K2CrO4 in Pnma
functional: r²SCAN+rVV10
formation energy: -2.18 eV/atom
experiment: formation enthalpy = -1403.7 kJ/mol (298 K)

gamma-CuI in F-43m
functional: DFT-r2SCAN
static dielectric constant: 7.1
experiment: static permittivity = 6.5

olivine-type Ca2SiSe4
functional: an estimate of Eu²⁺'s light (r²SCAN+U ΔSCF and a learned potential's force constants, scaled to measurement)
estimated energy of Eu²⁺'s 5d-4f emission: 1.89 eV

Cd3ZnTe2Se2 in Pm
functional: DFT-PBEsol
mean distance from Te to its 4 nearest neighbours: 2.720 Å

Cs2TiTe3O12 in R-3m
functional: DFT-r2SCAN
formation energy: -1.72 eV/atom

Zr2Te4O11Cl2 in P-1
functional: DFT-r2SCAN
electronic permittivity by r2SCAN: 4.39

Ba2CaTaO5(OH) in Cm
functional: DFT-r2SCAN
net magnetic moment: 0.00 μB/atom

CsTlWO4 in P-1
functional: DFT-r2SCAN
computed least direct gap: 4.38 eV

AgCrP2Se6 in C2
functional: r²SCAN+rVV10
largest atomic moment: 2.92 μB
magnetisation: 0.15 T
lead of parallel spins over the best other order: 0.0 meV per magnetic atom

rubidium uranium oxide (Rb4UO5) in I4, temperature: 300
functional: Boltzmann equation in PET-OMat, on a structure that the potential relaxed and DFT didn't
mean lattice thermal conductivity at 300 K by the Boltzmann equation in a learned potential: 1.38 W/(m K)
lattice thermal conductivity in its best direction at 300 K by the Boltzmann equation in a learned potential: 1.47 W/(m K)
lattice thermal conductivity in its worst direction at 300 K by the Boltzmann equation in a learned potential: 1.30 W/(m K)
ratio of the best direction's lattice thermal conductivity to the worst's at 300 K by the Boltzmann equation in a learned potential: 1.13
mean lattice thermal conductivity with one isotope of each element at 300 K by the Boltzmann equation in a learned potential: 1.39 W/(m K)
mean width of the phonons, as a share of their frequency, at 300 K by the Boltzmann equation in a learned potential: 5.6 %

ordered UAs0.5P0.5 in R-3m
functional: the Hubbard-I limit (on PBEsol, with multiplets scaled as the lanthanides' are)
f ion's valence in the Hubbard-I limit: 4
energy to bring an electron from the filled bands into the f shell, in the Hubbard-I limit: 0.0 eV

cubic strontium chloride
functional: DFT-r2SCAN
computed band gap: 5.97 eV
experiment: band gap = 7.5 eV (Cl K and L2)

barium zirconium telluride (BaZrTe6) in Amm2, isolated sheet, 1 layer
functional: PBE+D3(BJ)
remark: doubtful
cleavage energy: 0.49 J/m2

STO in P4mm
functional: MACE-MPA-0 (machine-learned potential)
formation energy: -3.30 eV/atom
experiment: SrTiO3 (Pm-3m): formation enthalpy = -1672.4 kJ/mol, or -3.4666 eV/atom (298 K)

indium tungsten oxide (In6W5O24) in P2
functional: DFT-r2SCAN
formation energy: -2.04 eV/atom

ZnTe, doped with 10^17.5 cm⁻³ P and 10^17.5 cm⁻³ S, grown at 700 °C with anion share 0.5
functional: VASP (PBEsol)
remark: an upper limit
log10 of the compensating charge per cm³: 12

gadolinium tantalum boride (GdTaB4) in P6/mmm
functional: DFT-r2SCAN
shear modulus: 219 GPa
Young's modulus: 498 GPa

Ac-Pb-Bi compound AcPb2Bi in P4/mmm
functional: DFT-r2SCAN
computed band gap: 0.00 eV

tetragonal tin monoxide, isolated sheet, 3 layers
functional: PBE+D3(BJ)
cleavage energy: 0.58 J/m2

La3Si3H2 in Cmcm
functional: r²SCAN+rVV10
formation energy: -0.83 eV/atom

PtSnO2 in R-3m
functional: DFT-PBEsol
density of states within about 0.2 eV of the Fermi level: 0.384 states/eV per atom
shear modulus (Hill average): 23.88 GPa
Young's modulus (Hill average): 67.45 GPa
elastic constant C11: 137.3 GPa
elastic constant C12: 92.20 GPa
elastic constant C13: 134.3 GPa

zirconium ruthenium platinum silicide (ZrRuPtSi2) in I-4m2
functional: SevenNet-0 (machine-learned potential)
formation energy: -0.88 eV/atom

Sr3HgTa2O9 in P-3m1
functional: r²SCAN, averaged at 300 K
mean hole mass: 0.96 mₑ

lithium manganese rhenium oxide (LiMn2ReO6) in R3
functional: PBE+U
volume: 11.3 Å³/atom

AgTcO4 in I41/amd
functional: DFT-r2SCAN
density: 4.85 g/cm³
energy above competing phases: 41 meV/atom
cohesive energy: 4.60 eV/atom

LaBr3(ClO2)2 in P2/m
functional: DFT-HSE06
computed least direct gap: 1.57 eV

InGaAsP3 in P3m1
functional: DFT-PBEsol
volume: 22.4 Å³/atom

barium gold hydride (BaAu2H4) in P6/mmm
functional: DFT-r2SCAN
volume: 15.2 Å³/atom

TaSbS5 in Pm
functional: DFT-PBE
remark: doubtful
hole mass (harmonic mean over directions): 1.606 m_e

LiAgBi in P63/mmc
functional: DFT-r2SCAN
net magnetic moment: 0.00 μB/atom

VO in Immm
functional: PBE+U
volume: 10.4 Å³/atom
experiment: VO (Fm-3m): volume = 8.74 Å³/atom (diffraction)

Na2CuF4 in I4/mmm
functional: DFT-r2SCAN
density: 3.56 g/cm³
energy above competing phases: 261 meV/atom
cohesive energy: 3.62 eV/atom